With r²SCAN, we obtain for Cs₂Co₂O₅ (space group Cccm, #66) a maximum local moment m_max of 2.64 μ_B, a μ0M of 0.00 T and a magnetic energy difference ΔE = E_other − EFM (lowest-energy other order) of -526 meV per magnetic atom. Calculations on ThIrC (space group P4₂/mmc, #131) with phonons alone in r2SCAN, at 300 K yield a r2SCAN electron mean free path at room temperature of 9.7 nm. Calculations on a neutral Hf monovacancy (V_Hf) (site 4 of 4) in Hf₂CN (space group P2/m, #10) (24-atom cell, chemical potentials of the pure elements) with r²SCAN yield a defect formation enthalpy ΔHf of 6.0 eV. With r2SCAN+D4, we obtain for YBiO₃(0001) (space group R-3, #148) a surface formation energy of 0.2 J/m². With a hybrid's calculation of manganese's light (HSE06 ΔSCF on r2SCAN+U's structure, scaled to measurement), we obtain for MgB₂H₂F₆ (space group P-3, #147) a Mn²⁺ emission energy of 2.29 eV. Calculations on Ga₂AlN₃ (space group Cmc2₁, #36) with HSE06 yield a net spin moment of 0.0 Bohr magnetons per atom. With PBE, we obtain for Na₂CoO₃ (space group Cmc2₁, #36) a volume of 15 A^3/atom. Calculations on zincblende AlAs (space group F-43m, #216) (ε = +1.6% along [001], all other strain components zero) with revPBE yield an E(ε) − E(0) of 1.919 meV/atom and a uniaxial tensile stress (negative in compression) of 1.608 GPa.